First-principles data

Na2InAcF8 (P2/m) / DFT-HSE06 / calculated band gap: 6.81 eV
monoclinic Ca₂ScRhO₆ (P2₁/c, monoclinic) / DFT-HSE06 / calculated band gap: 0.49 eV
orthorhombic CrCoP (001) surface (Pnma, orthorhombic), 13.1 Å film / vdW-DF-C09 / calculated band gap: 0.00 eV
Ag3SF2 (Immm) / r²SCAN+rVV10 / calculated band gap: 0.00 eV
cubic antiperovskite Na₃OI / DFT-PBEsol / calculated band gap: 2.07 eV
orthorhombic RbGe₂N₃ (Cmc2₁, orthorhombic) / DFT-HSE06 / calculated band gap: 2.75 eV
orthorhombic Cd₂Hg₂S₃Se (Amm2, orthorhombic) / DFT (LDA) / calculated band gap: 0.00 eV
tetragonal Ba₂ThS₆ (100) surface (P4₂/nmc, tetragonal), 5.5 Å film / DFT-HSE06 / calculated band gap: 2.94 eV [experimental value: bulk Ba2ThS6 (P42/nmc): band gap = 2.46 eV (optical measurement)]
orthorhombic indium sesquitelluride (Fmm2, orthorhombic) / r²SCAN+D3(BJ) (remark: doubtful: the gap is so narrow that the bands may be crossed or inverted) / calculated band gap: 0.06 eV [experimental value: In2Te3 (F-43m): band gap = 1.0 eV (298 K)]
monoclinic Tm₄PbPo₄ (C2/m, monoclinic) / DFT-HSE06 (remark: 4f levels left out) / calculated band gap: 0.00 eV
rhombohedral Ba₂AuN (R3m, rhombohedral) / DD-PBE0 / calculated band gap: 1.28 eV
monoclinic K₂GaAlO₄ (P2/m, monoclinic) / DFT-HSE06 / calculated band gap: 5.54 eV